DFT results

face-centered cubic platinum (under 6 GPa) was studied in PBEsol, where its cell parameter a equals 3.893 Å, its density equals 21.97 g/cm^3, its mean NN distance equals 2.752 Å, its shortest center-to-vertex distance in the Pt coordination polyhedron equals 2.752 Å, its maximum first-shell Pt–neighbour separation r_max equals 2.752 Å and its volume strain ε_V equals -1.959 %. In experiments on Pt (cubic, Fm-3m) at ambient pressure, a = 3.923 Å (300 K). In experiments on Pt (native platinum, Fm-3m) at ambient pressure, the density is 21.45 g/cm³.
MnSr2S4 [I4/mmm] (+1.2% isotropic strain within the (001) plane) was studied in PBEsol, where its cell parameter a equals 4.591 Å, its c-axis lattice parameter equals 14.64 Å, its density equals 3.856 g/cm^3, its mean NN distance equals 2.488 Å, its shortest center-to-vertex distance in the Sr coordination polyhedron equals 2.900 Å and its maximum first-shell Sr–neighbour separation r_max equals 3.261 Å.
titanium monosulphide [P-6m2] was studied in r²SCAN, where its cell parameter a equals 3.266 Å, its c-axis lattice parameter equals 3.212 Å, its density equals 4.474 g/cm^3 and its mean NN distance equals 2.477 Å. As measured, it has a = 3.287, c = 3.21 Å (powder). As measured, TiS (P63/mmc) has a density of 4.46 g/cm³.
Ti2NbHfO8 [Cm] (-1.6% isotropic strain within the (100) plane) was studied in PBEsol, where its cell parameter a equals 12.62 Å, its lattice parameter b equals 3.840 Å, its c-axis lattice parameter equals 6.568 Å, its density equals 5.383 g/cm^3, its mean NN distance equals 1.897 Å and its shortest center-to-vertex distance in the Hf coordination polyhedron equals 1.964 Å.
Within PBEsol, HgCdS2 [P3m1] (under 4 GPa) is found to have a cell parameter a of 4.070 Å, a c-axis lattice parameter of 6.621 Å, a density of 6.595 g/cm^3, a mean NN distance of 2.485 Å, a shortest center-to-vertex distance in the S coordination polyhedron of 2.479 Å and a maximum first-shell S–neighbour separation r_max of 2.501 Å.
zinc germanium dinitride [R-3m] was studied in PBEsol, where its cell parameter a equals 2.954 Å, its c-axis lattice parameter equals 15.05 Å, its density equals 7.268 g/cm^3, its mean NN distance equals 2.076 Å, its shortest center-to-vertex distance in the Ge coordination polyhedron equals 2.032 Å and its maximum first-shell Ge–neighbour separation r_max equals 2.032 Å.
hexagonal iron monogermanide [P6/mmm] was studied in PBE, where its cell parameter a equals 4.961 Å, its c-axis lattice parameter equals 4.044 Å, its density equals 7.424 g/cm^3, its mean NN distance equals 2.478 Å and its shortest nearest-neighbor distance equals 2.478 Å. Experimentally, FeGe (P6/mmm) has a = 4.993, c = 4.053 Å (B35 (CoSn-type) kagome, single crystal, 270 K, synchrotron single-crystal XRD).
wurtzite aluminium nitride was studied in PBEsol, where its cell parameter a equals 3.121 Å, its c-axis lattice parameter equals 4.996 Å, its density equals 3.231 g/cm^3, its mean NN distance equals 1.896 Å, its shortest center-to-vertex distance in the N coordination polyhedron equals 1.896 Å and its maximum first-shell N–neighbour separation r_max equals 1.908 Å. In experiments on AlN (P63mc), a = 3.111, c = 4.98 Å and the density is 3.3 g/cm³ (ceramic, 99% purity).
Substitutional zinc on the silicon site (Zn_Si) in B20 manganese silicide (25% Zn doping) was studied in PBEsol, where its cell parameter a equals 4.526 Å and its mean dopant-site bond length (CN = 13) equals 2.602 Å.
Within PBE, AgYO2 [P6_3/mmc] is found to have a cell parameter a of 3.531 Å, a c-axis lattice parameter of 12.45 Å, a density of 5.649 g/cm^3, a mean NN distance of 2.126 Å, a shortest center-to-vertex distance in the Y coordination polyhedron of 2.290 Å and a maximum first-shell Y–neighbour separation r_max of 2.290 Å.
KF [Fm-3m] was studied in PBEsol, where its cell parameter a equals 5.310 Å, its density equals 2.578 g/cm^3, its mean NN distance equals 2.655 Å and its average distance from F to its 6 nearest neighbors equals 2.655 Å. In experiments on it, a = 5.34 Å (298 K) and the density is 2.48 g/cm³ (carobbiite).
Within PBEsol, Ti [Fm-3m] (at 8 GPa) is found to have a cell parameter a of 3.972 Å, a density of 5.072 g/cm^3, a mean NN distance of 2.809 Å, a shortest center-to-vertex distance in the Ti coordination polyhedron of 2.809 Å, a maximum first-shell Ti–neighbour separation r_max of 2.809 Å and a volume strain ε_V of -6.086 %. In the lab, Ti (fcc, Fm-3m) shows a = 4.116 Å (film, nanostructure, nanocrystalline, ECR plasma sputtered on NaCl, X-ray and electron diffraction). In the lab, Ti (α, hexagonal, P63/mmc) at ambient pressure shows a density of 4.5 g/cm³.
Within PBEsol, CuBa2O2Cl [R-3m] is found to have a cell parameter a of 4.232 Å, a c-axis lattice parameter of 28.12 Å, a density of 4.633 g/cm^3 and a mean NN distance of 2.290 Å. As measured, it has a = 4.264, c = 28.57 Å (diffraction).
Zn2CaSb2 [P-3m1] was studied in r²SCAN, where its cell parameter a equals 4.441 Å, its c-axis lattice parameter equals 7.462 Å, its density equals 5.398 g/cm^3, its mean NN distance equals 2.794 Å, its shortest center-to-vertex distance in the Ca coordination polyhedron equals 3.210 Å and its maximum first-shell Ca–neighbour separation r_max equals 3.210 Å. In experiments on it, a = 4.434, c = 7.449 Å (trigonal CaAl2Si2 type, 173 K, single crystal x-ray diffraction).
Within PBEsol, ScLiS2 [R-3m] is found to have a cell parameter a of 3.648 Å, a c-axis lattice parameter of 17.98 Å, a density of 2.789 g/cm^3 and a mean NN distance of 2.571 Å. Experimentally, ScLiS2 (R-3m) has a = 3.687, c = 18.318 Å (α-NaFeO2 type).
Within PBEsol, GaInN2 [R3m] (+1.5% axial strain in the [0001] direction) is found to have a cell parameter a of 3.335 Å, a c-axis lattice parameter of 16.77 Å, a density of 6.553 g/cm^3, a mean NN distance of 2.000 Å, a shortest center-to-vertex distance in the Ga coordination polyhedron of 1.934 Å and a maximum first-shell Ga–neighbour separation r_max of 2.023 Å.